According to hybrid DFT (HSE06), ceria (cerium(IV) oxide) (space group Fm-3m, #225) has a volume of 13.1 Å³/atom. Measurements on CeO2 (Fm-3m) find a volume of 13.18 Å³/atom (298 K, diffraction).